Computed values

[DFT (PBEsol)] KRb3Pd2H4 [Amm2, No. 38], -1.6% [010] uniaxial strain: E(ε) − E(0) = 0.650 meV per atom, longitudinal stress in uniaxial tension (+) or compression (−) = -0.599 GPa
[r2SCAN+rVV10] K2Tb2ZrS6 [C2/m, No. 12] (remark: 4f levels left out): E above hull = 0.0 meV per atom, ρ = 3.84 g/cc
[r2SCAN+rVV10] Ta2Sb2S7 [Imm2, No. 44], self-trapped hole (STH) (remark: no self-trapped carrier was found): E_ST = 0.00 eV
[r2SCAN meta-GGA] LiCa2SiN3 [P21/c, No. 14]: position of the strongest infrared absorption band = 636 cm⁻¹, intensity of the strongest IR band = 651 km/mol, sum of infrared (IR) band intensities = 6463 km/mol, ω_LO,max = 950 cm⁻¹
[HSE06 + SOC] Bi4MgO8 [P-1, No. 2], free carriers (electrons): maximum power factor divided by relaxation time at 300 K = 8.7 ×10¹⁰ W/(m K² s), maximum power factor divided by relaxation time at 600 K = 19 ×10¹⁰ W/(m K² s), maximum power factor divided by relaxation time at 900 K = 29 ×10¹⁰ W/(m K² s)
[HSE06 hybrid DFT] BeCdGe2As4 [I-4, No. 82]: calculated E_g (direct) = 1.11 eV, calculated band gap including spin-orbit coupling = 0.90 eV, calculated direct gap E_g,dir with spin-orbit coupling included = 0.99 eV
[r2SCAN+rVV10] RbDyO2(0001)/rhombohedral InSe(0001) interface: work of separation per unit area = 0.29 J/m^2, shortest interatomic distance across the interface = 3.62 angstrom, interfacial dipole energy = -2.60 eV
[r2SCAN+rVV10] I4/mmm ZrAl3(101) on P-1 Mg2V2O7(001): shortest interatomic distance across the interface = 1.76 angstrom, interfacial dipole energy = 0.411 eV
[r2SCAN+U+rVV10] VF4 [Pmna, No. 53]: volume per atom = 12.1 Å³/atom; vs lab value: VF4 (P21/c): volume 12.83 Å³/atom (diffraction)
[HSE06 hybrid DFT] orthorhombic LiGaSe2: calculated E_g (direct) = 3.19 eV, ρ = 4.15 g/cc, E_hull (compound itself excluded from the hull) = -85 meV per atom; vs lab value: band gap 3.3 eV (powder, diffuse reflectance), density 4.24 g/cm³ (single crystal, calculated from X-ray cell)
[r2SCAN meta-GGA] Sc2OsIr [Fm-3m, No. 225]: formation energy = -0.77 eV/atom
[r2SCAN meta-GGA] Mg2PtZn [Cmcm, No. 63]: EFG tensor eigenvalue V_zz for Mg = -1.75 ×10²¹ V/m², η of the EFG at Mg = 0.98, magnitude of the Mg quadrupole coupling constant = 8.43 MHz, Mg NQR frequency ν_NQR (highest line) = 2.24 MHz, EFG tensor eigenvalue V_zz for Zn = -10.6 ×10²¹ V/m², η of the EFG at Zn = 0.56
[HSE06 + SOC] monoclinic AlNbO4, free carriers (electrons): maximum power factor divided by relaxation time at 300 K = 13 ×10¹⁰ W/(m K² s), maximum power factor divided by relaxation time at 600 K = 26 ×10¹⁰ W/(m K² s), maximum power factor divided by relaxation time at 900 K = 40 ×10¹⁰ W/(m K² s)
[r2SCAN+rVV10] BaSn6Bi2 [C2/m, No. 12]: shear modulus = 15.5 GPa, Young's modulus of elasticity = 40.4 GPa, Poisson's ratio ν = 0.30, ρ = 7.44 g/cc, bulk modulus under hydrostatic loading = 33.5 GPa, universal elastic anisotropy (A_U) = 1.5
[r2SCAN+rVV10] AlSbSe4 [C2/m, No. 12]: bulk elastic modulus = 33 GPa
[r2SCAN meta-GGA] pyrite-type PtSb2 [Pa-3, No. 205]: formation energy = -0.53 eV/atom; vs lab value: formation enthalpy -159.6 kJ/mol (powder, high-temperature direct synthesis calorimetry)
[HSE06 hybrid DFT] 3R-WSe2: calculated E_g (direct) = 2.03 eV, calculated band gap including spin-orbit coupling = 1.36 eV, calculated direct gap E_g,dir with spin-orbit coupling included = 1.69 eV; vs lab value: WSe2 (2H): band gap 1.2 eV (bulk); WSe2 (P63/mmc): smallest direct gap 1.69 eV (as the energy of the A exciton, extrapolated to 0 K, by reflectance contrast spectroscopy, on a flake 20 nm thick)
[r2SCAN+U] Li6CrCl8 [I4/mmm, No. 139]: E above hull = 8 meV per atom, ρ = 2.30 g/cc
[r2SCAN meta-GGA] ZnIn [P21/m, No. 11]: reflectivity at 450 nm = 83 %, reflectivity at 550 nm = 81 %, reflectivity at 633 nm = 80 %, reflectivity at 650 nm = 80 %
[r2SCAN with hybrid band edges] GaN/Si0.6Hf0.4O1.45N0.36 interface (remark: a learned potential made the glass): valence band offset (VBO, hole barrier) = 0.50 eV
[r2SCAN+rVV10] (NH4)2SnF6 [P-3m1, No. 164]: EFG tensor eigenvalue V_zz for F = 10.7 ×10²¹ V/m², η of the EFG at F = 0.02
[r2SCAN meta-GGA] BaPdZnGa2 [I-4m2]: n(Ba 5p) per atom summed over filled states = 5.9, band center ε_5p − E_F of occupied Ba states = -13.53 eV, n(Pd 4d) per atom summed over filled states = 9.4, band center ε_4d − E_F of occupied Pd states = -3.11 eV, n(Zn 3d) per atom summed over filled states = 10, band center ε_3d − E_F of occupied Zn states = -7.44 eV
[r2SCAN meta-GGA] Ag2MnSO6 [R3]: effective mass of electrons = 0.61 m_e
[HSE06 hybrid DFT] CaSbS2F [P4/nmm, No. 129]: calculated E_g (direct) = 0.24 eV, calculated band gap including spin-orbit coupling = 0.14 eV, calculated direct gap E_g,dir with spin-orbit coupling included = 0.14 eV
[DFT-LDA] Ag5BrI4 [I4/mmm, No. 139], same cell size and shape as Na5BrI4: calculated min. direct gap = 1.664 eV
[r2SCAN meta-GGA] AuCrSnS3 [Cmcm, No. 63]: K/μ = 1.97, v_l = 4.13 km/s, shear wave velocity = 2.27 km/s, Debye sound velocity v_D = 2.53 km/s, Debye temperature = 274 K, κ_L,min = 0.64 W m⁻¹ K⁻¹
[PBEsol+DMFT] ZnBi2MnO6 [R3], Al substituting for Zn, 1 in 4: maximum dynamically screened moment of a d shell in the paramagnetic state = 3.886 μ_B, largest equal-time local magnetic moment of any d shell = 3.973 μ_B
[r2SCAN meta-GGA] clinopyroxene NaScGe2O6: one-dimensional r.m.s. amplitude of vibration of sodium atoms at 298 K = 0.130 angstrom, one-dimensional r.m.s. amplitude of vibration of scandium atoms at 298 K = 0.071 angstrom, one-dimensional r.m.s. amplitude of vibration of germanium atoms at 298 K = 0.071 angstrom, one-dimensional r.m.s. amplitude of vibration of oxygen atoms at 298 K = 0.096 angstrom
[r2SCAN meta-GGA] Y4ScIn [P21/m, No. 11]: ρλ product along the least favorable axis = 43.3 ×10⁻¹⁶ Ω m², transport spin polarisation = -7 %
[r2SCAN+rVV10] R-3m NaN3(01-12) on I4/mmm SrO2(001): work of separation per unit area = 0.49 J/m^2, shortest interatomic distance across the interface = 2.35 angstrom, interfacial dipole energy = -0.06 eV
[r2SCAN+rVV10] Cd2MnTe3 [I-4m2, No. 119]: ρ = 5.51 g/cc, E_hull (compound itself excluded from the hull) = 10 meV per atom, atomization energy per atom = 2.80 eV/atom
[r2SCAN+U] Na2NpF8 [I4/mmm]: EFG tensor eigenvalue V_zz for Na = 0.034 ×10²¹ V/m², η of the EFG at Na = 0.00, magnitude of the Na quadrupole coupling constant = 0.086 MHz, Na NQR frequency ν_NQR (highest line) = 0.043 MHz, EFG tensor eigenvalue V_zz for F = 9.71 ×10²¹ V/m², η of the EFG at F = 0.02